| crystal | space group | theory | remark | result | experiment |
|---|---|---|---|---|---|
| monoclinic Bi₂MoO₆ | P2₁/c | r2SCAN0 | - | calculated minimum vertical gap between the valence and conduction bands 4.94 eV | - |
| tetragonal Ag₂Cs₂S₄Ti | P4₂/mcm | r2SCAN0 | - | calculated minimum vertical gap between the valence and conduction bands 3.89 eV | - |
| orthorhombic YBO₃ (yttrium borate) | P2₁2₁2₁ | HSE06+D3 | - | calculated minimum vertical gap between the valence and conduction bands 7.10 eV; mass density 4.27 g/cm3; ΔE vs. competing phases 57 meV per atom | - |
| rhombohedral Se₂TbTl | R3̄m | HSE06 | 4f levels left out | calculated minimum vertical gap between the valence and conduction bands 2.51 eV | - |
| monoclinic Rb₂SnTe₆U₂ | C2/m | r2SCAN+rVV10 | - | calculated minimum vertical gap between the valence and conduction bands 0.41 eV; bandgap calculated with spin–orbit coupling (SOC) 0.36 eV | - |
| orthorhombic Ca₇OSi₃ | Cmcm | HSE06 | - | calculated minimum vertical gap between the valence and conduction bands 0.22 eV | - |
| triclinic NbO₂₄P₆W₃ | P1 | HSE06 | - | calculated minimum vertical gap between the valence and conduction bands 0.52 eV | - |
| monoclinic BaHfO₈V₂ | C2/m | HSE06 | - | calculated minimum vertical gap between the valence and conduction bands 4.74 eV; bandgap calculated with spin–orbit coupling (SOC) 4.67 eV | - |
| triclinic Mn₂O₃ (manganese(III) oxide) | P1̄ | HSE06 | - | calculated minimum vertical gap between the valence and conduction bands 2.64 eV | band gap = 0.45 eV (ζ, perovskite, direct) |
| orthorhombic As₃GaIn₂Mg₃Se₃ | Pmn2₁ | HSE06 | - | calculated minimum vertical gap between the valence and conduction bands 1.05 eV; mass density 4.35 g/cm3; ΔE vs. competing phases 28 meV per atom | - |
| AgP3S6 | P2/c | HSE06 | - | calculated minimum vertical gap between the valence and conduction bands 2.73 eV | - |
| TiF4 | I4/mmm | r2SCAN+rVV10 | - | calculated minimum vertical gap between the valence and conduction bands 3.48 eV | - |
| triclinic CrH₂Li₂O₁₀P₂V | P1̄ | r2SCAN+U | - | calculated minimum vertical gap between the valence and conduction bands 1.72 eV | - |
| triclinic Ag₂F₈PdRu | P1̄ | r²SCAN | - | calculated minimum vertical gap between the valence and conduction bands 0.74 eV | - |
| Ba2CoO3 | Immm | HSE06 | - | calculated minimum vertical gap between the valence and conduction bands 2.53 eV | - |
| monoclinic Ac₂NaNbO₆ | P2₁/c | r²SCAN | - | calculated minimum vertical gap between the valence and conduction bands 4.17 eV; bandgap calculated with spin–orbit coupling (SOC) 4.02 eV | - |
| monoclinic Fe₂LuO₄ | Pm | HSE06 | - | calculated minimum vertical gap between the valence and conduction bands 1.58 eV | Fe2LuO4 (R-3m): optical gap = 0.5 eV (roughly, the onset of charge transfer from Fe²⁺ to Fe³⁺, at an unstated temperature, from optical transmittance, on a single crystal) |
| Mg9Si5 | R-3 | HSE06 | - | calculated minimum vertical gap between the valence and conduction bands 0.66 eV; bandgap calculated with spin–orbit coupling (SOC) 0.42 eV | - |
| monoclinic AgInSe₄Zn₂ | Pc | HSE06 | - | calculated minimum vertical gap between the valence and conduction bands 1.54 eV | - |
| orthorhombic C₇H₅Br₂NO | P2₁2₁2₁ | HSE06 | - | calculated minimum vertical gap between the valence and conduction bands 4.92 eV; bandgap calculated with spin–orbit coupling (SOC) 4.91 eV | - |
| rhombohedral AgInSe₂ (silver indium selenide) | R3̄m | HSE06 | - | calculated minimum vertical gap between the valence and conduction bands 0.22 eV | AgInSe2 (I-42d): band gap = 1.18 eV |
| Pb(NH3)2Br2 | C2/m | r2SCAN+rVV10 | - | calculated minimum vertical gap between the valence and conduction bands 3.64 eV; bandgap calculated with spin–orbit coupling (SOC) 2.99 eV | - |
| monoclinic BiNa₃Pu₂Te₆ | C2/m | r2SCAN+rVV10 | - | calculated minimum vertical gap between the valence and conduction bands 0.73 eV; bandgap calculated with spin–orbit coupling (SOC) 0.62 eV | - |
| IrH2F6 | P21/c | HSE06 | - | calculated minimum vertical gap between the valence and conduction bands 2.26 eV | - |
| antifluorite lithium oxide | - | revPBE+D3 | - | calculated minimum vertical gap between the valence and conduction bands 6.04 eV | - |
| C20H24N2O6 | P-1 | r2SCAN+rVV10 | - | calculated minimum vertical gap between the valence and conduction bands 2.98 eV | - |
| triclinic C₁₁H₈N₂ | P1̄ | HSE06 | - | calculated minimum vertical gap between the valence and conduction bands 3.27 eV; bandgap calculated with spin–orbit coupling (SOC) 3.19 eV | - |
| triclinic Ba₄N₄V | P1̄ | HSE06 | - | calculated minimum vertical gap between the valence and conduction bands 0.46 eV; bandgap calculated with spin–orbit coupling (SOC) 0.36 eV; calculated min. direct gap (incl. SOC) 0.47 eV | - |
| tetragonal BaCu₂Se₂ | I4/mmm | HSE06 | - | calculated minimum vertical gap between the valence and conduction bands 1.22 eV; bandgap calculated with spin–orbit coupling (SOC) 1.16 eV | BaCu2Se2 (Pnma): band gap = 1.63 eV (diffuse reflectance); BaCu2Se2 (Pnma): optical gap = 1.8 eV (roughly, at room temperature, by optical transmission and diffuse reflectance, on a polycrystal) |
| orthorhombic Sr₂V₂O₇ (strontium pyrovanadate) | Cmc2₁ | HSE06 | - | calculated minimum vertical gap between the valence and conduction bands 3.51 eV; bandgap calculated with spin–orbit coupling (SOC) 2.81 eV | Sr2V2O7 (P-1): band gap = 2.97 eV (powder, UV-visible absorption edge) |
| tetragonal ClMnO₇Pb₂Si₂ | P4bm | HSE06 | - | calculated minimum vertical gap between the valence and conduction bands 3.92 eV; mass density 5.78 g/cm3; ΔE vs. competing phases 25 meV per atom | - |
| monoclinic DyHoK₂O₄ | P2/m | HSE06 | 4f levels left out | calculated minimum vertical gap between the valence and conduction bands 5.55 eV | - |